{"formula": "AgCuZnSiTe4", "sg": "No. 7", "xc": "DFT-r2SCAN", "magnetization M [μ_B/atom]": 0.00}
{"formula": "indium telluride (In7Te10)", "sg": "No. 155", "case": "(10-10) facet", "xc": "r2SCAN+rVV10", "remark": "perhaps lowered by a distortion", "surface energy γ [J m-2]": 0.36}
{"formula": "CuGa2Te4", "sg": "I-42m", "xc": "r2SCAN+rVV10", "magnetization M [μ_B/atom]": 0.00}
{"formula": "Co4N", "sg": "Pm-3m", "xc": "AM05", "density of states within about 0.2 eV of the Fermi energy [states/eV per atom]": 1.354, "spin polarization ratio near the Fermi energy [%]": -78.14, "maximum spin magnetic moment on a single atom [μ_B]": 1.894, "lab value": "Co4N (Pm-3m): ordered moment = 1.43 μB (film, for Co, 300 K, XMCD)"}
{"formula": "Cs2LuScS4", "sg": "R-3m", "xc": "vdW-DF-cx", "remark": "doubtful: it includes the strain energy of another functional's geometry", "formation enthalpy [eV atom⁻¹]": -2.09}
{"formula": "calcium lanthanum iron oxide (CaLaFe2O6)", "sg": "No. 31", "xc": "r2SCAN+U", "La NQCC (absolute value) [MHz]": 48.4, "La NQR frequency ν_NQR (highest line) [MHz]": 10.0}
{"formula": "Cs2LiEuBr6", "sg": "Fm-3m", "xc": "r2SCAN+rVV10", "G [GPa]": 10.9, "Young's modulus E [GPa]": 27.9, "Poisson coefficient": 0.28, "density [g/cm³]": 4.46, "bulk modulus −V(∂P/∂V) [GPa]": 21.6, "universal elastic anisotropy index": 0.01}
{"formula": "Mg3YCu4", "sg": "P4/mmm", "xc": "DFT-HSE06", "calculated band-gap energy [eV]": 0.00}
{"formula": "lanthanum scandium telluride (La4ScTe5)", "sg": "No. 166", "xc": "r2SCAN+rVV10", "G [GPa]": 25.4, "Young's modulus E [GPa]": 66.9, "Poisson coefficient": 0.32, "density [g/cm³]": 6.45, "bulk modulus −V(∂P/∂V) [GPa]": 61.9, "universal elastic anisotropy index": 5.5}
{"formula": "silver hafnium sulfide (AgHf4S8)", "sg": "No. 166", "xc": "DFT-r2SCAN", "formation enthalpy [eV atom⁻¹]": -1.59}
{"formula": "amorphous 39.9Al2O3–46.2MgO–14SiO2 (mol%)", "xc": "r2SCAN+rVV10", "remark": "a learned potential made the glass", "Cahill-Watson-Pohl minimum thermal conductivity at T = 300 K [W/m·K]": 1.4, "high-T Cahill-Watson-Pohl minimum thermal conductivity [W/m·K]": 1.8, "longitudinal wave velocity [km/s]": 7.50, "shear sound velocity [km/s]": 4.16}
{"formula": "scandium zirconium selenide (Sc2ZrSe4)", "sg": "No. 12", "xc": "DFT-r2SCAN", "3d orbital population per Sc atom (occupied states)": 1.7, "4d orbital population per Zr atom (occupied states)": 2.9, "4p orbital population per Se atom (occupied states)": 4.7, "centroid of the occupied Se 4p PDOS (EF = 0) [eV]": -4.14}
{"formula": "amorphous 71HfO2–29SiO2 (mol%)", "xc": "r2SCAN+rVV10", "remark": "a learned potential made the glass", "density [g/cm³]": 7.130, "elastic modulus [GPa]": 113.834, "average number of nearest neighbors per cation": 5.567, "avg. bond length [Å]": 2.000, "E_form [eV atom⁻¹]": -3.481}
{"formula": "Y-Pt-Ga compound YPt2Ga3", "sg": "No. 12", "xc": "DFT-r2SCAN", "average Bader charge of Y [e]": 1.83, "average Bader charge of Pt [e]": -1.46, "average Bader charge of Ga [e]": 0.37}
{"formula": "TlUF6", "sg": "Fm-3m", "xc": "r2SCAN+U shifted to the HSE06 gap", "long-wavelength refractive index": 1.44, "optical dielectric constant": 2.08, "refractive index at a wavelength of 589 nm": 1.46, "Abbe value": 36, "energy at which direct absorption first reaches 1 per micrometre [eV]": 5.39, "calculated onset energy in excess of the band gap Eg [eV]": 1.04}
{"formula": "Pt-Cu-Au compound Pt2Cu3Au2", "sg": "No. 12", "xc": "DFT-r2SCAN", "orbital-resolved DOS at EF for Pt 5d (eV⁻¹ per Pt atom)": 0.49, "orbital-resolved DOS at EF for Cu 3d (eV⁻¹ per Cu atom)": 0.14, "orbital-resolved DOS at EF for Au 5d (eV⁻¹ per Au atom)": 0.10}
{"formula": "Ga-Sn compound GaSn5", "sg": "No. 65", "xc": "DFT-r2SCAN", "total DOS at the Fermi energy calculated with SOC [per eV per atom]": 0.52}
{"formula": "Ba2B2O5 (barium pyroborate)", "sg": "No. 14", "xc": "DFT-r2SCAN", "magnetization M [μ_B/atom]": 0.00}
{"formula": "Fe3Pd8", "sg": "C2/m", "xc": "DFT-r2SCAN", "elastic stiffness C11 [GPa]": 259, "elastic stiffness C12 [GPa]": 171, "elastic stiffness C13 [GPa]": 121, "elastic stiffness C22 [GPa]": 224, "elastic stiffness C23 [GPa]": 163, "elastic stiffness C33 [GPa]": 261}
{"formula": "Ce4OS6", "sg": "No. 186", "xc": "DFT-r2SCAN", "volume magnetization μ0M [T]": 0.096, "spin polarization P at the Fermi energy [%]": 100}
{"formula": "La-Pt-Al-Sn compound La2Pt3AlSn4", "sg": "No. 115", "xc": "DFT-r2SCAN", "interband part of Im ε(ω) at a photon energy of 3 eV": 13, "interband part of Im ε(ω) at a photon energy of 5 eV": 7.7}
{"formula": "P-43m Cu3TaSe4(110) on Fm-3m K2Te(110)", "xc": "r2SCAN+rVV10", "work of separation (WoS) [J m-2]": 0.972, "shortest interfacial contact distance [Å]": 2.47, "interface dipole Δ [eV]": 0.672}
{"formula": "Y-Zn-Ga compound Y3ZnGa2", "sg": "No. 164", "xc": "DFT-r2SCAN", "remark": "metallic, and in good metals electrons carry most of the heat", "Pugh's ratio B/G": 1.70, "P-wave velocity VP [km/s]": 4.65, "transverse elastic wave velocity vt [km/s]": 2.67, "average sound velocity [km/s]": 2.97, "Debye temperature θD [K]": 313, "κph,min [W/m·K]": 0.70}
{"formula": "AsF5", "sg": "R32", "xc": "diffusion Monte Carlo on cohesion (with LDA's fixed nodes, against r2SCAN+rVV10)", "cohesive energy correction ΔE_coh from diffusion quantum Monte Carlo [eV atom⁻¹]": 0.04}
{"formula": "AgZn2GaO4", "sg": "I-42m", "xc": "DFT-r2SCAN", "rms displacement of O along c at 298 K [Å]": 0.101, "298 K rms displacement ⟨u_⊥c²⟩^(1/2) of oxygen atoms [Å]": 0.093}
{"formula": "PbCdSn2Te4", "sg": "P2/m", "xc": "WC", "remark": "doubtful: it includes the strain energy of another functional's geometry", "formation enthalpy [eV atom⁻¹]": -0.28}
{"formula": "La3SbSe2", "sg": "Immm", "xc": "r2SCAN+rVV10", "G [GPa]": 36.2, "Young's modulus E [GPa]": 92.2, "Poisson coefficient": 0.27, "density [g/cm³]": 6.35, "bulk modulus −V(∂P/∂V) [GPa]": 68.0, "universal elastic anisotropy index": 2.2}
{"formula": "Nb-Fe-Al compound Nb6FeAl", "sg": "No. 200", "xc": "DFT-r2SCAN", "spin wave (SW) bandwidth WSW [meV]": 70}
{"formula": "CuC4N2H4Cl2", "sg": "C2/m", "case": "sheet, 3 layers", "xc": "rVV10", "cleaving energy [J m-2]": 0.40}
{"formula": "thallium thorium selenide (Tl4ThSe4)", "sg": "No. 12", "xc": "r2SCAN+rVV10", "m*_DOS (electrons) [m_0]": 2.4, "300 K effective density of conduction-band states NC [cm^-3]": 9.6e+19, "energy separation to the next conduction band [eV]": 0.19, "mh* [m_0]": 0.84, "density-of-states mass md* for holes [m_0]": 0.85, "VB effective density of states at 300 K [cm^-3]": 2e+19}
{"formula": "MgCdZnTe2Se", "sg": "No. 5", "xc": "AK13", "average ε∞": 5.506, "polarization-averaged long-wavelength refractive index": 2.347}
{"formula": "C4OS5", "sg": "No. 7", "case": "under an applied pressure of 2 GPa", "xc": "HSE06+D3", "calculated minimum direct band gap [eV]": 2.313, "hole effective mass mh* harmonically averaged over directions [m_0]": 1.482}